Q: What does DFT-r2SCAN give for Y2CrAuC (P4/mmm)?
A: The plasma frequency is 3.77 eV, the Fermi velocity v_F (rms) is 5.58 ×10⁵ m/s, the product of resistivity and mean free path is 20.0 ×10⁻¹⁶ Ω m², the ħω_p,min is 3.17 eV, the largest principal plasma frequency is 4.75 eV and the resistivity × MFP along the best axis is 13.4 ×10⁻¹⁶ Ω m².

Task: estimate the r²SCAN+rVV10 result for glassy Si:H (67 at.% Si and 33 at.% H, ρ = 1.836 g/cm³) (remark: a learned potential made the glass; the alloy has partly unmixed).
Answer: k_min(300 K) in the Cahill-Pohl model 0.96 W/m·K, high-temperature limit of the Cahill-Pohl minimum thermal conductivity 1.1 W/m·K, compressional wave velocity 6.02 km s⁻¹ and transverse acoustic velocity 3.57 km s⁻¹

Task: estimate the r²SCAN+rVV10 result for Mg2Ba2P3 (C2/m, no. 12).
Answer: b-axis hole mass m_h,b 0.42 mₑ, effective mass of holes along c* 1.1 mₑ and m_h* (∥ a) 11 mₑ

Task: estimate the r²SCAN+rVV10 with HSE06 band edges result for a vacant oxygen site in BiO4N (Pcca, no. 54) (4d site at (0.25, 0, 0.01)) (remark: further charges may be stable).
Answer: FWHM at room temperature of the luminescence from hole capture by a centre of charge 0 0.53 eV

Q: What does DFT-PBEsol give for NiVSi (C2/m, no. 12) (remark: without LO-TO splitting)?
A: The highest phonon wavenumber at q = 0 (without LO–TO splitting) is 503 1/cm.

Task: estimate the DFT-r2SCAN result for Ga4Pd2RhLa (R-3m, no. 166).
Answer: La 5d projected DOS at the Fermi level (states/eV per La atom) 0.54, La 4f projected DOS at the Fermi level (states/eV per La atom) 0.11, Rh 4d projected DOS at the Fermi level (states/eV per Rh atom) 0.38, Pd 4d projected DOS at the Fermi level (states/eV per Pd atom) 0.18, Ga 4s projected DOS at the Fermi level (states/eV per Ga atom) 0.047 and Ga 4p projected DOS at the Fermi level (states/eV per Ga atom) 0.23

Q: What does DFT-r2SCAN give for rock-salt YN (Fm-3m)?
A: The atomic volume is 14.7 Å³ per atom.
As measured, it has a volume of 14.50 Å³/atom (diffraction).

Q: What does r²SCAN shifted to the HSE06 gap + SOC give for InTlLi2Te4 (I-4, no. 82)?
A: The computed optical absorption onset relative to E_g is 0.08 eV, the energy at which direct absorption first reaches 10 per micrometre is 2.02 eV, the direct absorption coefficient at 589 nm is 15 per μm and the ideal solar cell efficiency for a 0.5 μm thick absorber with direct absorption only is 29.8 %.

Task: estimate the DFT-HSE06 result for Ba4Pd4Te3Se (Imm2) (+3% biaxial strain in the (010) plane, other dimensions held).
Answer: computed direct gap E_g,dir 0.480 eV, strain-induced change in total energy 23.06 meV/atom and mean in-plane stress σ_∥ (positive = tensile) 4.002 GPa

Task: estimate the r²SCAN+rVV10 shifted to the HSE06 gap result for MgMoPoO6 (P21212).
Answer: refractive index n_a at 589 nm 2.23, RI at 589 nm (along b) 2.30 and c-axis refractive index at 589 nm 2.13

Q: What does r²SCAN+rVV10 give for a tetragonal CuAlTe2(001)/tetragonal InGaAs2(001) [zincblende (100)] junction, fit 4?
A: The shortest interatomic distance across the interface is 2.34 Å.

Q: What does r²SCAN+rVV10 with HSE06 band edges give for tungsten incorporated on the hafnium sublattice in 1T-HfS2 (growth conditions giving the lowest defect formation energy)?
A: The formation energy for E_F in the middle of the band gap is 2.00 eV.

Q: What does DFT-r2SCAN give for KAl(CO3)2 (R-3) (at 600 K)?
A: The lattice thermal conductivity along the a axis within a single 100 nm grain is 3.2 W/m·K, the intragrain lattice thermal conductivity along b for a grain size of 100 nm is 3.2 W/m·K and the c-axis κ_ph within one 100 nm crystallite is 0.79 W/m·K.

Q: What does DFT-r2SCAN give for Sr3Ga4Ge2 (C2/m)?
A: The EFG V_zz (Ge) is -4.64 ×10²¹ V/m², the electric field gradient asymmetry η at the germanium nucleus is 0.35, the magnitude of e²qQ/h at the Ge site is 22.0 MHz and the highest nuclear quadrupole resonance frequency of germanium is 3.63 MHz.

Task: estimate the DFT-r2SCAN result for NiRh3Ir3 (P63/m).
Answer: mean atoms-in-molecules (AIM) basin volume for Ni 9.7 Å3, mean atoms-in-molecules (AIM) basin volume for Rh 13.4 Å3 and mean atoms-in-molecules (AIM) basin volume for Ir 15.1 Å3

Task: estimate the DFT-PBEsol result for Ga4CdP4Se (R3m, no. 160) (uniaxial strain ∥ [0001]: -1%).
Answer: atomic volume 21.3 Å³ per atom